Formula, Symmetry, System, Method, Result, experimental value
YCCl, C2/m, -, r2SCAN+rVV10, 633 nm reflectivity 37 %; light transmittance τv of a layer of thickness 10 nm under daylight illumination 94 %; polarised reflectance contrast ΔR at 633 nm 84 points, -
Ag-Cu-Al compound AgCuAl, P3m1, -, LDA, average volume per atom 14.1 A^3/atom, -
MnO₂ (manganese(IV) oxide), P4₂/m, -, r2SCAN, largest altermagnetic splitting between spin-up and spin-down bands 0.35 eV; mean altermagnetic spin-splitting energy ⟨ΔE⟩ 0.041 eV; energy gain of the most stable altermagnetic configuration over the lowest non-altermagnetic one 4.0 meV per magnetic atom, -
sodium lithium antimonide Na₂LiSb, F-43m, -, r2SCAN+rVV10, density ρ 3.20 g/cm^3; ΔE vs. competing phases 34 meV per atom; cohesive energy of the solid 2.26 eV/atom, -
sodium lead sulfide Na₂Pb₂S₃, I2₁3, -, r2SCAN+rVV10, calculated energy band gap 1.56 eV, -
Mn3N4, Fd-3m, -, r2SCAN, density ρ 5.33 g/cm^3; cohesive energy of the solid 4.47 eV/atom; Fermi-level density of states 0.296 per eV per atom, -
BiSbS₃, Cm, "2D slab, 3 layers", MACE-MPA-0+D3(BJ) (machine-learned potential), cleavage energy 0.29 J m-2, -
low-temperature Na₂Ti₃Cl₈, -, -, PBE, average volume per atom 22.2 A^3/atom, volume 22.04 Å³/atom (diffraction)